Calculated properties

orthorhombic ordered Ba0.5Sr0.5Si2 (space group C222_1) by PBEsol -> mean linear thermal expansivity at 300 K 11.00 ppm/K, heat-capacity-weighted average of the mode Grüneisen parameters at 300 K 1.261, constant-pressure heat capacity (Cp) at 300 K 69.03 J/(mol K), S_298.15 95.34 J/(mol K)
hexagonal Mg7Ca (space group P-6m2) by PET-OMAD-S (machine-learned potential) -> mean linear thermal expansivity at 300 K 24.87 ppm/K, heat-capacity-weighted average of the mode Grüneisen parameters at 300 K 1.450, constant-pressure heat capacity (Cp) at 300 K 195.76 J/(mol K), S_298.15 271.60 J/(mol K)
Y3ScP4 (space group Pm-3m) by r2SCAN -> mean linear thermal expansivity at 300 K 9.581 ppm/K, heat-capacity-weighted average of the mode Grüneisen parameters at 300 K 1.538, constant-pressure heat capacity (Cp) at 300 K 183.84 J/(mol K), S_298.15 216.96 J/(mol K)
BaSr2Si6 (space group R-3) by PBEsol -> mean linear thermal expansivity at 300 K 11.10 ppm/K, heat-capacity-weighted average of the mode Grüneisen parameters at 300 K 1.141, constant-pressure heat capacity (Cp) at 300 K 207.00 J/(mol K), S_298.15 268.83 J/(mol K)
triclinic ordered TaAs0.75P1.25 (space group P1) by PBEsol -> mean linear thermal expansivity at 300 K 5.708 ppm/K, heat-capacity-weighted average of the mode Grüneisen parameters at 300 K 1.239, constant-pressure heat capacity (Cp) at 300 K 67.08 J/(mol K), S_298.15 76.53 J/(mol K)
chromatite (CrCaO4) by r2SCAN -> mean linear thermal expansivity at 300 K 7.218 ppm/K, α_⊥c(300 K) 4.113 ppm/K, linear expansion coefficient α_∥c at 300 K 13.43 ppm/K, heat-capacity-weighted average of the mode Grüneisen parameters at 300 K 0.780, constant-pressure heat capacity (Cp) at 300 K 109.86 J/(mol K), S_298.15 119.04 J/(mol K) [measured: linear thermal expansion coefficient 20.6 10⁻⁶/K (powder, along c, 298 to 848 K, variable-temperature X-ray diffraction), standard entropy 134 J/(mol K) (298.15 K)]
cubic Pt4Ti4Si3Ge (space group P-43m) by PET-OMAD-S (machine-learned potential) -> mean linear thermal expansivity at 300 K 6.963 ppm/K, heat-capacity-weighted average of the mode Grüneisen parameters at 300 K 1.597, constant-pressure heat capacity (Cp) at 300 K 271.9 J/(mol K), S_298.15 332.0 J/(mol K)
orthorhombic CdSe (space group Cmc2_1) by PBEsol -> mean linear thermal expansivity at 300 K 2.794 ppm/K, heat-capacity-weighted average of the mode Grüneisen parameters at 300 K 0.309, constant-pressure heat capacity (Cp) at 300 K 48.16 J/(mol K), S_298.15 86.76 J/(mol K) [measured: CdSe (P63mc): linear thermal expansion coefficient 3.8 10⁻⁶/K (300 K), heat capacity 11.8 cal/(mol K); CdSe (hexagonal, P63mc): standard entropy 83.3 J/(mol K) (298 K)]
cubic CaH2 (space group Fm-3m) by PET-OMAD-S (machine-learned potential) -> mean linear thermal expansivity at 300 K 16.55 ppm/K, heat-capacity-weighted average of the mode Grüneisen parameters at 300 K 1.366, constant-pressure heat capacity (Cp) at 300 K 38.88 J/(mol K), S_298.15 35.85 J/(mol K) [measured: CaH2 (Pnma): heat capacity 41 J/(mol K) (298.15 K), standard entropy 42 J/(mol K) (298.15 K)]
zinc-blende AlAs (space group F-43m) by PBEsol -> mean linear thermal expansivity at 300 K 3.811 ppm/K, heat-capacity-weighted average of the mode Grüneisen parameters at 300 K 0.518, constant-pressure heat capacity (Cp) at 300 K 44.22 J/(mol K), S_298.15 55.48 J/(mol K) [measured: linear thermal expansion coefficient 5.2 10⁻⁶/K (sphalerite, 300 to 1100 K, mean, from lattice parameter data), Grüneisen parameter 0.66 (high-temperature value, thermal expansion), heat capacity 10.95 cal/(mol K) (298 K), standard entropy 60.2 J/(mol K) (cubic, 298 K)]
cubic Pd4Sc3Li (space group Im-3m) by PBEsol -> mean linear thermal expansivity at 300 K 14.54 ppm/K, heat-capacity-weighted average of the mode Grüneisen parameters at 300 K 2.023, constant-pressure heat capacity (Cp) at 300 K 195.76 J/(mol K), S_298.15 292.96 J/(mol K)
tetragonal TlCu2BSe4 (space group I-4) by PBEsol -> mean linear thermal expansivity at 300 K 9.271 ppm/K, heat-capacity-weighted average of the mode Grüneisen parameters at 300 K 1.096, constant-pressure heat capacity (Cp) at 300 K 184.16 J/(mol K), S_298.15 285.60 J/(mol K)
half-Heusler ScNiSb (space group F-43m) by PBEsol -> mean linear thermal expansivity at 300 K 9.754 ppm/K, heat-capacity-weighted average of the mode Grüneisen parameters at 300 K 1.600, constant-pressure heat capacity (Cp) at 300 K 70.65 J/(mol K), S_298.15 89.67 J/(mol K)
tetragonal VAgCu2Te4 (space group P-42m) by PET-OMAD-S (machine-learned potential) -> mean linear thermal expansivity at 300 K 9.536 ppm/K, heat-capacity-weighted average of the mode Grüneisen parameters at 300 K 0.491, constant-pressure heat capacity (Cp) at 300 K 191.20 J/(mol K), S_298.15 325.76 J/(mol K)
CuAu-ordered Al0.5Ga0.5N by PBEsol -> mean linear thermal expansivity at 300 K 3.446 ppm/K, heat-capacity-weighted average of the mode Grüneisen parameters at 300 K 0.804, constant-pressure heat capacity (Cp) at 300 K 33.10 J/(mol K), S_298.15 26.72 J/(mol K)
trigonal BaSi2 by PET-OMAD-S (machine-learned potential) -> mean linear thermal expansivity at 300 K 7.252 ppm/K, heat-capacity-weighted average of the mode Grüneisen parameters at 300 K 0.714, constant-pressure heat capacity (Cp) at 300 K 68.64 J/(mol K), S_298.15 96.57 J/(mol K) [measured: BaSi2 (Pnma): linear thermal expansion coefficient 8.2 10⁻⁶/K (293 to 923 K)]
Pt4S3O (space group I-42m) by r2SCAN -> mean linear thermal expansivity at 300 K 4.409 ppm/K, heat-capacity-weighted average of the mode Grüneisen parameters at 300 K 0.913, constant-pressure heat capacity (Cp) at 300 K 170.08 J/(mol K), S_298.15 215.84 J/(mol K)
beta-cristobalite SiO2 (space group I-42d) by PET-OMAD-S (machine-learned potential) -> mean linear thermal expansivity at 300 K 13.01 ppm/K, α_⊥c(300 K) 18.22 ppm/K, linear expansion coefficient α_∥c at 300 K 2.581 ppm/K, heat-capacity-weighted average of the mode Grüneisen parameters at 300 K 0.489, constant-pressure heat capacity (Cp) at 300 K 45.90 J/(mol K), S_298.15 43.41 J/(mol K) [measured: SiO2 (alpha quartz, P3121): standard entropy 41.84 J/(mol K); SiO2 (amorphous, silica glass): linear thermal expansion coefficient 0.56 10⁻⁶/K; SiO2 (cristobalite): heat capacity 45 J/(mol K) (298 K); SiO2 (low quartz, P3121): linear thermal expansion coefficient 14 10⁻⁶/K (along c, 273 to 833 K); SiO2 (quartz, P3121): linear thermal expansion coefficient 13.37 10⁻⁶/K (in the basal plane, 273 to 353 K); SiO2 (α, hexagonal, P3121): Grüneisen parameter 0.7 (high-temperature value, thermal expansion)]
cubic Ru2AlSc (space group Fm-3m) by r2SCAN -> mean linear thermal expansivity at 300 K 8.903 ppm/K, heat-capacity-weighted average of the mode Grüneisen parameters at 300 K 1.828, constant-pressure heat capacity (Cp) at 300 K 95.60 J/(mol K), S_298.15 118.08 J/(mol K)
tetragonal CdP2 (space group I4_122) by r2SCAN -> mean linear thermal expansivity at 300 K 8.243 ppm/K, heat-capacity-weighted average of the mode Grüneisen parameters at 300 K 0.795, constant-pressure heat capacity (Cp) at 300 K 66.27 J/(mol K), S_298.15 89.31 J/(mol K) [measured: CdP2 (P43212): heat capacity 68.19 J/(mol K) (300 K)]
CdAs2 (space group I4122) by r2SCAN -> mean linear thermal expansivity at 300 K 9.213 ppm/K, heat-capacity-weighted average of the mode Grüneisen parameters at 300 K 0.780, constant-pressure heat capacity (Cp) at 300 K 71.79 J/(mol K), S_298.15 117.15 J/(mol K)
L12 Pd3Sn (space group Pm-3m) by r2SCAN -> mean linear thermal expansivity at 300 K 13.51 ppm/K, heat-capacity-weighted average of the mode Grüneisen parameters at 300 K 2.742, constant-pressure heat capacity (Cp) at 300 K 99.60 J/(mol K), S_298.15 155.80 J/(mol K) [measured: linear thermal expansion coefficient 12.8 10⁻⁶/K (293 K)]
BaCaW2O8 (space group I-4) by PET-OMAD-S (machine-learned potential) -> mean linear thermal expansivity at 300 K 14.51 ppm/K, heat-capacity-weighted average of the mode Grüneisen parameters at 300 K 1.355, constant-pressure heat capacity (Cp) at 300 K 236.0 J/(mol K), S_298.15 297.1 J/(mol K)
hexagonal Ti3YB8 (space group P6/mmm) by PBEsol -> mean linear thermal expansivity at 300 K 5.275 ppm/K, heat-capacity-weighted average of the mode Grüneisen parameters at 300 K 1.310, constant-pressure heat capacity (Cp) at 300 K 188.6 J/(mol K), S_298.15 129.2 J/(mol K)
tetragonal SiS2 (space group I-42d) by PBEsol -> mean linear thermal expansivity at 300 K 10.02 ppm/K, heat-capacity-weighted average of the mode Grüneisen parameters at 300 K 0.492, constant-pressure heat capacity (Cp) at 300 K 61.68 J/(mol K), S_298.15 71.52 J/(mol K) [measured: SiS2 (Ibam): heat capacity 61.62 J/(mol K) (298.15 K, adiabatic calorimetry), standard entropy 80.3 J/(mol K) (298 K)]
orthorhombic Ni3Nb (space group Fmmm) by r2SCAN -> mean linear thermal expansivity at 300 K 8.869 ppm/K, heat-capacity-weighted average of the mode Grüneisen parameters at 300 K 1.889, constant-pressure heat capacity (Cp) at 300 K 95.20 J/(mol K), S_298.15 115.12 J/(mol K)
cubic ordered Mg0.25Cd0.75Se (space group P-43m) by PBEsol -> mean linear thermal expansivity at 300 K 3.751 ppm/K, heat-capacity-weighted average of the mode Grüneisen parameters at 300 K 0.404, constant-pressure heat capacity (Cp) at 300 K 47.66 J/(mol K), S_298.15 81.18 J/(mol K)
rock-salt VC by r2SCAN -> mean linear thermal expansivity at 300 K 6.695 ppm/K, heat-capacity-weighted average of the mode Grüneisen parameters at 300 K 1.961, constant-pressure heat capacity (Cp) at 300 K 35.84 J/(mol K), S_298.15 28.82 J/(mol K) [measured: linear thermal expansion coefficient 7.2 10⁻⁶/K (290 to 463 K), heat capacity 32.3 J/(mol K) (B1), standard entropy 6.77 cal/(mol K) (298 K, nonstoichiometric compound)]
δ-HfN by PET-OMAD-S (machine-learned potential) -> mean linear thermal expansivity at 300 K 5.418 ppm/K, heat-capacity-weighted average of the mode Grüneisen parameters at 300 K 1.501, constant-pressure heat capacity (Cp) at 300 K 39.38 J/(mol K), S_298.15 44.48 J/(mol K) [measured: linear thermal expansion coefficient 6.9 10⁻⁶/K (fcc), heat capacity 40.4 J/(mol K), standard entropy 45.66 J/(mol K) (298 K)]
CsCl-type IrSc by PET-OMAD-S (machine-learned potential) -> mean linear thermal expansivity at 300 K 8.532 ppm/K, heat-capacity-weighted average of the mode Grüneisen parameters at 300 K 1.769, constant-pressure heat capacity (Cp) at 300 K 47.08 J/(mol K), S_298.15 63.72 J/(mol K)
tetragonal Sc2PS (space group P4/mmm) by LDA -> mean linear thermal expansivity at 300 K 9.870 ppm/K, heat-capacity-weighted average of the mode Grüneisen parameters at 300 K 1.590, constant-pressure heat capacity (Cp) at 300 K 89.80 J/(mol K), S_298.15 92.40 J/(mol K)
YBiV2O8 (space group I-4m2) by PET-OMAD-S (machine-learned potential) -> mean linear thermal expansivity at 300 K 5.472 ppm/K, α_⊥c(300 K) 3.561 ppm/K, linear expansion coefficient α_∥c at 300 K 9.293 ppm/K, heat-capacity-weighted average of the mode Grüneisen parameters at 300 K 0.864, constant-pressure heat capacity (Cp) at 300 K 230.2 J/(mol K), S_298.15 260.4 J/(mol K)